DFT results

Q: What does r2SCAN give for InTa2Se4 in Imm2?
A: The ΔHf is -0.8 eV atom⁻¹.

Q: What does r²SCAN+rVV10 give for TlCaTeI in R3m?
A: The ΔHf is -1.3 eV atom⁻¹.

Q: What does BLYP give for LaYCu2Ga6 in Amm2 (remark: doubtful: it includes the strain energy of another functional's geometry)?
A: The ΔHf is -0.4 eV atom⁻¹.

Task: estimate the LDA result for Cu2CdGeTe4 in I-4 (remark: doubtful: it includes the strain energy of another functional's geometry).
Answer: ΔHf -0.1 eV atom⁻¹

Task: estimate the PET-OMAD-S (machine-learned potential) result for Mg3Hg3Se5Te in P3m1.
Answer: ΔHf -0.7 eV atom⁻¹

Task: estimate the r²SCAN+rVV10 result for La4GeTe3 in I4/mmm.
Answer: ΔHf -1.7 eV atom⁻¹

Q: What does r2SCAN give for Sc2MgZr in R3m?
A: The ΔHf is 0.0 eV atom⁻¹.

Task: estimate the r2SCAN result for MgPd14As in Amm2.
Answer: ΔHf -0.2 eV atom⁻¹

Task: estimate the r2SCAN result for Hf3Co2Au in P4/mmm.
Answer: ΔHf -0.4 eV atom⁻¹

Q: What does r²SCAN+U give for CsMgPuF6 in Imma?
A: The ΔHf is -3.8 eV atom⁻¹.

Task: estimate the r2SCAN result for ZrTaGa in P4/nmm.
Answer: ΔHf -0.5 eV atom⁻¹

Q: What does r2SCAN give for ordered TaGe0.75Sn0.25 in Pm?
A: The ΔHf is 0.2 eV atom⁻¹.

Q: What does r2SCAN give for CaRhF6 in P312?
A: The ΔHf is -2.7 eV atom⁻¹.

Task: estimate the PBEsol result for Ga5Al2N7 in Imm2 (Imm2 ordering, 29% unlike pairs).
Answer: ΔHf -0.9 eV atom⁻¹

Q: What does BLYP give for ZrAgAl in P-6m2?
A: The ΔHf is -0.3 eV atom⁻¹.

Task: estimate the r2SCAN result for SrFe5As3 in Cmcm.
Answer: ΔHf -0.3 eV atom⁻¹

Q: What does PET-OMAD-S+D3(BJ) (machine-learned potential) give for BiSbSeTe2 in P2/m?
A: The ΔHf is -0.2 eV atom⁻¹.

Q: What does r2SCAN give for BaSrIn6 in P-6m2?
A: The ΔHf is -0.5 eV atom⁻¹.

Task: estimate the rev-vdW-DF2 result for BaAuZn2Ga in I4mm (remark: doubtful: it includes the strain energy of another functional's geometry).
Answer: ΔHf -0.5 eV atom⁻¹

Q: What does PET-MAD-S 1.6 (machine-learned potential) give for HgGaAlSe3Te in P1?
A: The ΔHf is -0.6 eV atom⁻¹.

Task: estimate the r2SCAN result for ScNbO3 in Pca21.
Answer: ΔHf -3.2 eV atom⁻¹

Q: What does r²SCAN+rVV10 give for NaCaHoBr6 in P-31c?
A: The ΔHf is -2.1 eV atom⁻¹.

Q: What does PBEsol give for Cs3RhH6 in Fm-3m?
A: The ΔHf is -0.4 eV atom⁻¹.

Q: What does r²SCAN+U give for Li4Mn3V(PO4)4 in Pm?
A: The ΔHf is -2.5 eV atom⁻¹.

Task: estimate the SevenNet-l3i5 (machine-learned potential) result for Sn2Cd2SSe3 in R3m.
Answer: ΔHf -0.4 eV atom⁻¹

Q: What does r2SCAN give for ZrIrPdSn in F-43m?
A: The ΔHf is -0.7 eV atom⁻¹.

Task: estimate the PBEsol result for As3BN4 in P-43m.
Answer: ΔHf 0.7 eV atom⁻¹

Task: estimate the revPBE result for Co2TiSi in Fm-3m.
Answer: ΔHf -0.6 eV atom⁻¹
Experimentally, it has a formation enthalpy of -245 kJ/mol, or -0.636 eV per atom (at 298 K, by direct synthesis calorimetry).

Q: What does r2SCAN give for Na4Pt6Ga7 in Im-3m?
A: The ΔHf is -0.5 eV atom⁻¹.

Task: estimate the r2SCAN result for ZnMn10N8 in C2/m.
Answer: ΔHf -0.5 eV atom⁻¹

Q: What does PBEsol give for Rh2TiIn in C2/m?
A: The ΔHf is -0.7 eV atom⁻¹.

Q: What does r²SCAN+rVV10 give for NdPd2Sn in Pnma (without spin polarization)?
A: The ΔHf is -0.9 eV atom⁻¹.